Calculated properties

LaAgSb2 [P4/nmm]; PBEsol + SOC; λe-ph 0.31; proportion of the total e-ph coupling strength λ carried by the three lowest-lying branches 13 %; superconducting transition temperature 0.00 K; anisotropic superconducting transition temperature 0.18 K; γ (with electron-phonon mass enhancement) 4.3 mJ/(K² mol of formula units); total DOS at the Fermi level (both spins) 0.34 per eV per atom; vs measured: electron–phonon coupling constant 0.34 (single crystal, by McMillan's formula, McMillan formula with onset Tc = 0.29 K), superconducting temperature 0.27 K (within the charge-density-wave state, by relaxation calorimetry, on a single crystal), Sommerfeld coefficient 1.948 mJ/(mol K²) (within the charge-density-wave state, above 1 K, by relaxation calorimetry, on a single crystal)
ScCu2Zn4 [I4/mmm]; DFT (r2SCAN); formation energy relative to the convex hull 17 meV/atom; cohesive energy per atom 2.77 eV per atom; DOS at EF 0.32 per eV per atom; band-structure Sommerfeld coefficient γ_band 5.25 mJ/(mol K²); ρ 7.24 g cm⁻³
PdCu2AgAu [C2/m]; DFT (r2SCAN); formation energy relative to the convex hull 74 meV/atom; cohesive energy per atom 3.68 eV per atom; DOS at EF 0.29 per eV per atom; band-structure Sommerfeld coefficient γ_band 3.40 mJ/(mol K²); ρ 12.26 g cm⁻³; formation energy with SOC -0.045 eV per atom
Y4S3 [C2/m]; DFT (r2SCAN); formation energy relative to the convex hull 1 meV/atom; cohesive energy per atom 5.57 eV per atom; DOS at EF 0.45 per eV per atom; band-structure Sommerfeld coefficient γ_band 7.49 mJ/(mol K²); ρ 4.59 g cm⁻³